DFT results

| Formula | Symmetry | Theory | Remark | Result | lab value |
|---|---|---|---|---|---|
| ZnAgRbSe2 | Cmme | HSE06 hybrid DFT | - | computed lowest direct bandgap 2.50 eV; bandgap calculated with spin–orbit coupling (SOC) 2.50 eV | - |
| Pb3CdI8 | P63mc | HSE06+D3 | - | computed lowest direct bandgap 3.26 eV; density 6.23 g/cm^3; energy relative to competing phases 10 meV/atom | - |
| Th2FeLaN5 | I4/mcm | HSE06 hybrid DFT | - | computed lowest direct bandgap 0.46 eV | - |
| RuNiAcO6 | P312 | HSE06 hybrid DFT | - | computed lowest direct bandgap 2.25 eV | - |
| KZn4(BO3)3 | P2/c | r2SCAN+rVV10 | - | computed lowest direct bandgap 3.39 eV | - |
| BeAgCl3 | P21/c | HSE06 hybrid DFT | - | computed lowest direct bandgap 4.75 eV; bandgap calculated with spin–orbit coupling (SOC) 4.68 eV | - |
| Ti2PoO6 | P-1 | r2SCANh | - | computed lowest direct bandgap 3.77 eV; bandgap calculated with spin–orbit coupling (SOC) 3.16 eV; density 6.00 g/cm^3; energy relative to competing phases -15 meV/atom | - |
| α-GeSe | - | HSE06 hybrid DFT | - | computed lowest direct bandgap 1.36 eV; bandgap calculated with spin–orbit coupling (SOC) 1.34 eV | smallest direct gap = 1.15 eV (single crystal, room-temperature absorption), band gap = 1.0 eV (single crystal, optical absorption) |
| ULi3N3 | P-31m | HSE06 hybrid DFT | - | computed lowest direct bandgap 3.11 eV; bandgap calculated with spin–orbit coupling (SOC) 2.41 eV; density 6.27 g/cm^3; energy relative to competing phases 164 meV/atom | - |
| AgAsP2Se6 | R-3 | HSE06 hybrid DFT | - | computed lowest direct bandgap 1.92 eV; bandgap calculated with spin–orbit coupling (SOC) 1.80 eV | - |
| SnLa2I8 | C2/m | r2SCAN+rVV10 | - | computed lowest direct bandgap 2.06 eV; bandgap calculated with spin–orbit coupling (SOC) 1.89 eV | - |
| Dy2O2(CN2) | P-3m1 | HSE06 hybrid DFT | 4f levels left out | computed lowest direct bandgap 5.18 eV | - |
| VWO4 | Pna21 | HSE06 hybrid DFT | - | computed lowest direct bandgap 0.41 eV | - |
| InMg2SbTe2 | R3m | HSE06 hybrid DFT | - | computed lowest direct bandgap 1.34 eV | - |
| Ga2AlTe3 | C2/m | HSE06 hybrid DFT | - | computed lowest direct bandgap 1.97 eV | - |
| CuNdOSe | P4/nmm | HSE06 hybrid DFT | 4f levels left out | computed lowest direct bandgap 2.54 eV | - |
| cubic RbNiF3 | Pm-3m | r2SCAN+U | - | computed lowest direct bandgap 5.05 eV | - |
| Sn3Ba4O10 | I4/mmm | GW (G0W0@r2SCAN) | - | computed lowest direct bandgap 3.86 eV; spectral weight of the quasiparticle peak at the VBM 0.77; quasiparticle renormalization factor Z at the CBM 0.83; bandgap calculated with spin–orbit coupling (SOC) 3.54 eV; computed min. direct gap (incl. SOC) 3.81 eV | - |
| HgZn3C4O12 | R32 | HSE06 hybrid DFT | - | computed lowest direct bandgap 4.54 eV; bandgap calculated with spin–orbit coupling (SOC) 3.98 eV; computed min. direct gap (incl. SOC) 4.54 eV | - |
| TlBiMg2O6 | R3 | HSE06 hybrid DFT | - | computed lowest direct bandgap 2.04 eV; bandgap calculated with spin–orbit coupling (SOC) 2.00 eV; computed min. direct gap (incl. SOC) 2.03 eV | - |
| Bi2Sr5Sb2 | Cmce | r2SCAN+rVV10 | - | computed lowest direct bandgap 0.50 eV; bandgap calculated with spin–orbit coupling (SOC) 0.00 eV | - |
| ScSI | Pmmn | HSE06+D3 | it relaxed far from the starting structure | computed lowest direct bandgap 2.58 eV | - |
| BaTlKCl6 | P-31c | r2SCAN+rVV10 | - | computed lowest direct bandgap 2.92 eV; bandgap calculated with spin–orbit coupling (SOC) 2.93 eV | - |
| TaScNi2O6 | R3 | HSE06 hybrid DFT | - | computed lowest direct bandgap 4.93 eV; bandgap calculated with spin–orbit coupling (SOC) 4.66 eV | - |
| WScSr2O6 | P21/c | HSE06 hybrid DFT | - | computed lowest direct bandgap 1.15 eV | - |
| sodalite-type Ga3Na4Ge3O12Cl | - | r2SCAN meta-GGA | - | computed lowest direct bandgap 4.28 eV | - |